First-principles data

Task: estimate the DD-r²SCANH with spin-orbit coupling result for Ba₂CdTeO₆ (Fm3̄m).
Answer: calculated electronic band gap 4.12 eV
Experimentally, Ba2CdTeO6 (I4/m) has a band gap of 3.3 eV (powder, diffuse reflectance).

Q: What does PW91 give for niningerite (magnesium monosulfide) (+3% uniaxial strain along [110], other dimensions held)?
A: The calculated electronic band gap is 2.54 eV.

Task: estimate the LDA (VWN) result for a sheet of 2H-MoTe2 (P63/mmc) (1 layer).
Answer: calculated electronic band gap 1.13 eV
As measured, MoTe2 (P63/mmc) has an optical gap of 1.1 eV (monolayer, direct).

Task: estimate the DFT (r2SCAN) result for RhPb₂ (Fddd).
Answer: calculated electronic band gap 0.00 eV
Experiment gives RhPb2 (C16, I4/mcm) a band gap of 0 eV (a metal, no gap).

Task: estimate the DFT-PBE result for hexagonal cadmium monosulfide.
Answer: calculated electronic band gap 1.22 eV
As measured, CdS (P63mc) has a band gap of 2.42 eV (hexagonal).

Task: estimate the GW (G₀W₀@PBE) result for In₃GaS₆ (R3).
Answer: calculated electronic band gap 0.96 eV

Q: What does DFT (r2SCAN) give for NaAl2Ge (Cmcm)?
A: The calculated electronic band gap is 0.00 eV.

Task: estimate the DFT-PBE result for BaLaDyMgS₅ (Cmc2₁) (remark: 4f levels left out).
Answer: calculated electronic band gap 1.46 eV

Task: estimate the DFT (r2SCAN) result for ScMg2Ni7B2 (R-3m).
Answer: calculated electronic band gap 0.00 eV

Task: estimate the hybrid DFT (HSE06) result for Cs₂BaSrI₆ (C2/m).
Answer: calculated electronic band gap 4.57 eV

Q: What does r²SCAN+rVV10 give for Li2PdCl6 (P-31m)?
A: The calculated electronic band gap is 0.91 eV.

Q: What does GW (G₀W₀@PBEsol) give for half-Heusler TiPtGe (F4̄3m)?
A: The calculated electronic band gap is 1.26 eV.

Q: What does r²SCAN+rVV10 give for Ge2SSe (P1)?
A: The calculated electronic band gap is 1.16 eV.
As measured, Ge2SSe (alloy, Pnma) has a band gap of 1.38 eV (polarised absorption and photoreflectance).

Task: estimate the DFT-PBE result for Pb₂GeSiO₈ (Cmm2) (on the lattice of Sn2GeSiO8).
Answer: calculated electronic band gap 0.27 eV

Task: estimate the hybrid DFT (HSE06) result for Sc₂Se₂S (C2/m).
Answer: calculated electronic band gap 1.73 eV

Task: estimate the HSE06@PBE result for HfSi₂O₆ (C222) (at 2 GPa).
Answer: calculated electronic band gap 6.74 eV

Task: estimate the hybrid DFT (HSE06) result for grumiplucite (Bi2HgS4) (C2/m).
Answer: calculated electronic band gap 1.76 eV
Experiment gives Bi2HgS4 (C2/m) a band gap of 1.41 eV (powder, diffuse reflectance).

Q: What does DFT (r2SCAN) give for Cs2Ti3Te6 (P-31m)?
A: The calculated electronic band gap is 0.00 eV.

Q: What does HSE06@PBE give for ZnTe (F-43m) (+1.6% biaxial strain in the (001) plane, other dimensions held)?
A: The calculated electronic band gap is 2.01 eV.
Experimentally, unstrained ZnTe (sphalerite, F-43m) has a band gap of 2.2 eV.

Task: estimate the hybrid DFT (HSE06) result for LiMo3Se3 (Pmna).
Answer: calculated electronic band gap 0.40 eV

Q: What does DD-r²SCANH give for Ca2Ti3O8 (C2/m)?
A: The calculated electronic band gap is 5.25 eV.

Q: What does DFT-PBEsol give for hexagonal lanthanum sesquioxide?
A: The calculated electronic band gap is 3.78 eV.
When it is measured, the band gap is 6.0 eV.

Q: What does GW (G₀W₀@r²SCAN) give for La2MgPdO6 (R-3) (start: r²SCAN)?
A: The calculated electronic band gap is 3.67 eV.

Task: estimate the DFT (r2SCAN) result for WSi₃C₄ (P4̄3m).
Answer: calculated electronic band gap 0.00 eV

Task: estimate the hybrid DFT (HSE06) result for TaOCl₃ (Immm).
Answer: calculated electronic band gap 4.15 eV

Q: What does HSE06@PBE give for a (110) slab of orthorhombic tridymite (silicon(IV) oxide) (C222₁) (4.4 Å film)?
A: The calculated electronic band gap is 7.23 eV.
As measured, bulk SiO2 (amorphous, fused silica) has a band gap of 8.9 eV.

Q: What does DFT (r2SCAN) give for calcite-type magnesium carbonate?
A: The calculated electronic band gap is 5.71 eV.

Task: estimate the hybrid DFT (HSE06) result for MgTaO(PO₄)F₂ (Cmce).
Answer: calculated electronic band gap 5.37 eV

Task: estimate the LAK result for AgPt (P4/mmm).
Answer: calculated electronic band gap 0.00 eV

Q: What does DFT (r2SCAN) give for KLiSi2 (I-42d)?
A: The calculated electronic band gap is 1.57 eV.

Task: estimate the hybrid DFT (HSE06) result for RbHoSe₂ (R3̄m) (remark: 4f levels left out).
Answer: calculated electronic band gap 2.70 eV

Q: What does hybrid DFT (HSE06) give for manganese ditelluride (P3̄m1)?
A: The calculated electronic band gap is 0.00 eV.